According to r2SCAN+rVV10, NaSbS2 [Fdd2] has a formation energy of -0.80 eV per atom. According to PBEsol, SrCaAg2Bi2 [P21/m] has a density of 7.74 g/cm³ and a states at Fermi level of 0.04 per eV per atom. At the PBE level, Mg2Ga [P-62c, no. 190] shows a volume of 20.3 Å³ per atom. As measured, it has a volume of 20.15 Å³/atom (diffraction). At the r2SCAN level, YMn2O4 [I41/a] shows a density of 5.60 g/cm³, an energy above competing phases of 31 meV/atom and a cohesive energy of 5.81 eV/atom. According to r2SCAN+rVV10, LiSrP [P-6m2, no. 187] has a density of 3.12 g/cm³, an energy above competing phases of 90 meV/atom and a cohesive energy of 3.44 eV/atom. According to PBE, loellingite FeAs2 (remark: doubtful: the gap is so narrow that the bands may be inverted) has a hole mass (harmonic mean over directions) of 1.742 m_e. At the HSE06 level, Rb2LiSc(BO3)2 [P-3m1, no. 164] shows a calculated band gap of 5.78 eV. According to r2SCAN, PtTlPb [F-43m, no. 216] has a formation energy of -0.20 eV per atom. According to PBE, Rh3Ag [P4/mmm] has a calculated band gap of 0.00 eV. At the r2SCAN+rVV10 level, FeV2Se4 [I41md, no. 109] shows a largest atomic moment of 3.49 μB and a magnetisation of 0.00 T. At the PBEsol level, fcc Ca [Fm-3m, no. 225] (+4.5% shear, axes [001] and [110]) shows a phonon-limited resistivity at 300 K of 9.3 μΩ cm. Experimentally, unstrained Ca (Fm-3m) has a resistivity of 3.42 μΩ cm (under normal conditions). According to PET-OMat, quasi-harmonic to first order (on a structure that the potential relaxed and DFT didn't), MnO [P63/mmc, no. 194] has a mean linear thermal expansion at 300 K by a learned potential of 13.9 10⁻⁶/K, a mean linear thermal expansion from 300 to 1000 K by a learned potential of 15.1 10⁻⁶/K, a thermal expansion along a at 300 K by a learned potential of 15.3 10⁻⁶/K, a thermal expansion along b at 300 K by a learned potential of 15.3 10⁻⁶/K and a thermal expansion along c at 300 K by a learned potential of 10.9 10⁻⁶/K. Experiment gives MnO (Fm-3m) a linear thermal expansion coefficient of 14.1 10⁻⁶/K (273 to 973 K). Experiment gives MnO (NaCl type, Fm-3m) a linear thermal expansion coefficient of 14.1 10⁻⁶/K (mean coefficient on heating, labelled alpha-1000). Experiment gives MnO (manganosite, Fm-3m) a linear thermal expansion coefficient of 13.2 10⁻⁶/K (298 K). At the r2SCAN+U level, Na5Cr(PO4)2F2 [P-3, no. 147] shows a formation energy of -2.63 eV per atom. According to HSE06, InRhCl6 [P312, no. 149] has a calculated least direct gap of 3.50 eV. According to r2SCAN+rVV10, HfSnS4 [I-4] (remark: doubtful: it includes the strain energy of another functional's geometry) has a formation energy of -0.97 eV per atom. At the mBJ level, Si2GeO6 [C222, no. 21] (+2% (010) biaxial strain) shows a calculated smallest direct gap of 7.268 eV.